Computed values

- cadmium chloride CdCl₂ (R3̄m, #166), +2.4% uniaxial strain along [11-20], other dimensions held: HSE06@PBE computed E_gap 4.64 eV [experiment: unstrained CdCl2 (R-3m): band gap = 6.4 eV (single crystal, near-normal-incidence reflectance)]
- ordered Ga₀.₅Al₀.₅As (P4̄m2, #115): r2SCAN+D3(BJ) computed E_gap 1.70 eV